tetragonal Al₂AsP (P4̄m2), 3/3 superlattice / DFT (PBEsol) / mean lattice thermal conductivity at 300 K 34.57 W/(m K) / lattice thermal conductivity across the c axis at 300 K 41.44 W/(m K) / lattice thermal conductivity along the c axis at 300 K 20.83 W/(m K) / mean lattice thermal conductivity at 300 K with a single isotope of each element 34.57 W/(m K)
cubic ZnS, -3% uniaxial deformation along [001] / PET-OMat-S (machine-learned potential) / mean lattice thermal conductivity at 300 K 35.41 W/(m K) / lattice thermal conductivity across the c axis at 300 K 35.02 W/(m K) / lattice thermal conductivity along the c axis at 300 K 36.18 W/(m K) / mean lattice thermal conductivity at 300 K with a single isotope of each element 39.87 W/(m K) [experiment: ZnS (cubic, F-43m): thermal conductivity 27 W/(m K) (single crystal, undoped); unstrained ZnS (F-43m): thermal conductivity 27 W/(m K) (300 K)]
zinc blende SiGe (F4̄3m), biaxial ε∥ = -2.4%, (001) plane / DFT (PBEsol) (remark: doubtful) / mean lattice thermal conductivity at 300 K 100.8 W/(m K) / lattice thermal conductivity across the c axis at 300 K 96.26 W/(m K) / lattice thermal conductivity along the c axis at 300 K 109.9 W/(m K) / mean lattice thermal conductivity at 300 K with a single isotope of each element 132.3 W/(m K)
CaAl2Si2-type Mg₂BaAs₂ (P3̄m1) / PET-MAD-S 1.6+D3(BJ) (machine-learned potential) / mean lattice thermal conductivity at 300 K 6.446 W/(m K) / lattice thermal conductivity across the c axis at 300 K 6.829 W/(m K) / lattice thermal conductivity along the c axis at 300 K 5.679 W/(m K) / mean lattice thermal conductivity at 300 K with a single isotope of each element 6.519 W/(m K)
zinc-blende GaP (F-43m) / DFT (PBEsol) / mean lattice thermal conductivity at 300 K 101.1 W/(m K) / mean lattice thermal conductivity at 300 K with a single isotope of each element 112.6 W/(m K) [experiment: thermal conductivity 1.09 W/(cm K) (290 K, transient method)]
rhombohedral BaTiO3 (R3m) / PET-OMAD-S (machine-learned potential) / mean lattice thermal conductivity at 300 K 6.842 W/(m K) / lattice thermal conductivity across the c axis at 300 K 7.017 W/(m K) / lattice thermal conductivity along the c axis at 300 K 6.491 W/(m K) / mean lattice thermal conductivity at 300 K with a single isotope of each element 6.864 W/(m K) [experiment: BaTiO3 (P4mm): thermal conductivity 6.2 W/(m K) (300 K), thermal conductivity 4.2 W/(m K) (single crystal, in the basal plane, 295 K, scanning thermal microscopy), thermal conductivity 2.6 W/(m K) (single crystal, along c, 295 K, frequency-domain thermoreflectance)]
zinc blende CdSe (F4̄3m) / PET-OMat-S (machine-learned potential) / mean lattice thermal conductivity at 300 K 10.37 W/(m K) / mean lattice thermal conductivity at 300 K with a single isotope of each element 10.67 W/(m K) [experiment: CdSe (hexagonal, P63mc): thermal conductivity 0.09 W/(cm K)]
cubic AlB₃As₄ (P4̄3m) / DFT (PBEsol) / mean lattice thermal conductivity at 300 K 102.8 W/(m K) / mean lattice thermal conductivity at 300 K with a single isotope of each element 105.1 W/(m K)
NaCl-type CaS / PET-OMat-S (machine-learned potential) / mean lattice thermal conductivity at 300 K 22.69 W/(m K) / mean lattice thermal conductivity at 300 K with a single isotope of each element 24.26 W/(m K)
wurtzite BP (P6₃mc) / PET-OMat-S (machine-learned potential) / mean lattice thermal conductivity at 300 K 358.3 W/(m K) / lattice thermal conductivity across the c axis at 300 K 378.6 W/(m K) / lattice thermal conductivity along the c axis at 300 K 317.7 W/(m K) / mean lattice thermal conductivity at 300 K with a single isotope of each element 389.7 W/(m K) [experiment: BP (F-43m): thermal conductivity 540 W/(m K), thermal conductivity 350 W/(m K) (300 K); BP (zincblende, F-43m): thermal conductivity 4.6 W/(cm K), or 460 W/(m K)]
trigonal Al₂InAs₃ (P3m1) / PET-OMat-S+D3(BJ) (machine-learned potential) / mean lattice thermal conductivity at 300 K 19.24 W/(m K) / lattice thermal conductivity across the c axis at 300 K 22.69 W/(m K) / lattice thermal conductivity along the c axis at 300 K 12.34 W/(m K) / mean lattice thermal conductivity at 300 K with a single isotope of each element 19.25 W/(m K)
orthorhombic AlGa₂N₃ (Imm2) / PET-OMat-S (machine-learned potential) / mean lattice thermal conductivity at 300 K 103.0 W/(m K) / mean lattice thermal conductivity at 300 K with a single isotope of each element 110.1 W/(m K)
cubic AlP, +1.5% shear, axes [001] and [110] / PET-MAD-S 1.6+D3(BJ) (machine-learned potential) / mean lattice thermal conductivity at 300 K 122.8 W/(m K) / mean lattice thermal conductivity at 300 K with a single isotope of each element 122.8 W/(m K) [experiment: unstrained AlP (cubic, F-43m): thermal conductivity 92 W/(m K)]
tetragonal HgSr₂N₂ (I4/mmm) / PET-OMAD-S (machine-learned potential) / mean lattice thermal conductivity at 300 K 5.472 W/(m K) / lattice thermal conductivity across the c axis at 300 K 4.819 W/(m K) / lattice thermal conductivity along the c axis at 300 K 6.779 W/(m K) / mean lattice thermal conductivity at 300 K with a single isotope of each element 5.510 W/(m K)
tetragonal Al₂GaSb₃ (I4̄m2) / PET-OMAD-S (machine-learned potential) / mean lattice thermal conductivity at 300 K 31.89 W/(m K) / lattice thermal conductivity across the c axis at 300 K 33.35 W/(m K) / mean lattice thermal conductivity at 300 K with a single isotope of each element 32.48 W/(m K)
rorisite (CaFCl) (P4/nmm), biaxial ε∥ = +1.5%, (001) plane / PET-OMat-S (machine-learned potential) / mean lattice thermal conductivity at 300 K 2.033 W/(m K) / lattice thermal conductivity across the c axis at 300 K 2.401 W/(m K) / lattice thermal conductivity along the c axis at 300 K 1.296 W/(m K) / mean lattice thermal conductivity at 300 K with a single isotope of each element 2.043 W/(m K)